PBEsol predicts that GaIn2P3 (I-4m2) has a computed Eg of 0.76 eV. PBEsol gives B2 ruthenium aluminide (Pm-3m) (+4.5% shear strain between [110] and [001]) a DOS within ~0.2 eV of EF of 0.775 states/eV per atom, a ⟨vF⟩ of 5.630 10⁵ m/s, an isotropically averaged Drude plasma energy of 7.874 eV, a direction-averaged ρλ of 5.542 10⁻¹⁶ Ω m², an E_strain of 11.34 meV atom⁻¹ and a tangential stress of 6.159 GPa. r2SCAN+U predicts that Cs2V4O11 (C2/m) (no spin) has a density ρ of 2.41 g/cm³. HSE06@PBE predicts that a sheet of molybdenum diselenide (two layers, parallel, Se over a hollow) has a computed minimum vertical band gap of 2.054 eV. PBEsol predicts that TaMoW2 (P4/mmm) has a lowest zone-centre optic mode frequency (negative when imaginary) of 149.8 1/cm, an ab-plane electron-phonon resistivity at 300 K of 3.935 uOhm cm, a 300 K lattice-scattering resistivity along c of 4.010 uOhm cm, an electron-phonon coupling strength λ of 0.180 and an electron mean free path at 300 K of 26.76 nm. r2SCAN gives Mn2Be3Ge (P6_3/mmc) a density ρ of 5.49 g/cm³, an E_hull (compound itself excluded from the hull) of 73 meV atom⁻¹, an E_coh per atom of 3.75 eV/atom and a density of states at the Fermi level of 0.31 per eV per atom. r2SCAN predicts that FeNiSi2 (P2_1) (no spin) has a density ρ of 6.59 g/cm³, an E_coh per atom of 5.05 eV/atom and a density of states at the Fermi level of 0.057 per eV per atom. r2SCAN predicts that ordered Sr0.5Ca0.5H2 (P2_1/m) has an atomic volume of 13.3 Å³ per atom. r2SCAN gives RhF7 (Imm2) an E_f of -1.06 eV/atom. r2SCAN+U predicts that CoMnO2 (R-3m) has a density ρ of 5.89 g/cm³ and an E_hull (compound itself excluded from the hull) of 12 meV atom⁻¹. r2SCAN+rVV10 gives BaAcSn2 (Fm-3m) a density ρ of 7.06 g/cm³, an E_hull (compound itself excluded from the hull) of 193 meV atom⁻¹, an E_coh per atom of 3.92 eV/atom and a density of states at the Fermi level of 0.65 per eV per atom. PET-OMAD-S (machine-learned potential) predicts that rutile tin dioxide has a G_Hill of 47.88 GPa, a Young's modulus (Voigt–Reuss–Hill average) of 132.1 GPa, an elastic stiffness constant C11 of 187.1 GPa, an elastic stiffness constant C12 of 185.5 GPa, an elastic stiffness constant C13 of 136.5 GPa and an elastic stiffness constant C33 of 387.4 GPa. When it is measured, the shear modulus is 101.8 GPa (rutile), the Young's modulus is 236 GPa (298 K), the C11 is 261.7 GPa (single crystal), the C12 is 177.2 GPa (single crystal), the C13 is 155.5 GPa (cassiterite (rutile structure), 298 K) and the C33 is 449.6 GPa (cassiterite (rutile structure), 298 K). PBEsol predicts that a SnHfS3(010) slab (Pnma) (3.7 Å film) has a computed minimum vertical band gap of 1.982 eV. PBE gives V2SiO7 (I-4) a density ρ of 1.34 g/cm³, an E_hull (compound itself excluded from the hull) of 46 meV atom⁻¹ and an E_coh per atom of 6.12 eV/atom. optB86b-vdW predicts that a B20 iron monosilicide(001) slab (8.8 Å film) (remark: doubtful) has a work function Φ of 4.76 eV. PBEsol gives CuZnO2 (P3m1) (at 10 GPa) a DOS within ~0.4 eV of EF of 0.557 states/eV per atom. PET-OMAD gives Y3TaC2H4 (P-3m1) an isochoric thermal pressure coefficient γV (ML potential, 300 K) of 2.84 MPa/K. r2SCAN+U gives MnTaO3F (Cc) a current spin polarization P (maximized over direction) of 0.0 %, a largest altermagnetic band splitting of 0.00 eV, an average altermagnetic spin splitting of 0.000 eV and an altermagnetic (AM) stabilisation energy ΔE = min(E_non-AM) − min(EAM) of -0.7 meV per magnetic atom. an independent-particle absorption spectrum (r2SCAN, shifted to HSE06's gap) predicts that silicon diiodide (Pnma) (remark: by direct transitions alone, 0.08 eV above the indirect gap) has a photon energy at which the absorption coefficient reaches 1 μm⁻¹ of 1.82 eV. r2SCAN+rVV10 gives SrPtSb (P-6m2) an atomic volume of 26.5 Å³ per atom. r2SCAN predicts that La4AuO4I3 (Amm2) has an electron density-of-states effective mass of 0.92 m_e, a lightest principal electron mass of 0.54 m_e, a maximum directional electron effective mass of 1.35 m_e, an energy of the next band above the CBM at the same k-point, relative to the CBM of 0.76 eV, a valence-band DOS effective mass of 7.55 m_e and a lowest hole effective mass in any crystal direction of 2.50 m_e. r2SCAN gives chromium dihydride (Pnma) an atomic volume of 6.8 Å³ per atom. r2SCAN+rVV10 predicts that Nd3Pt3Sb4 (I-43d) has a density ρ of 10.32 g/cm³, an E_hull (compound itself excluded from the hull) of 38 meV atom⁻¹ and a density of states at the Fermi level of 0.67 per eV per atom. time-dependent r2SCAN gives B2 TiPt (Pm-3m) a TDDFT principal electron energy-loss peak position of 24.3 eV.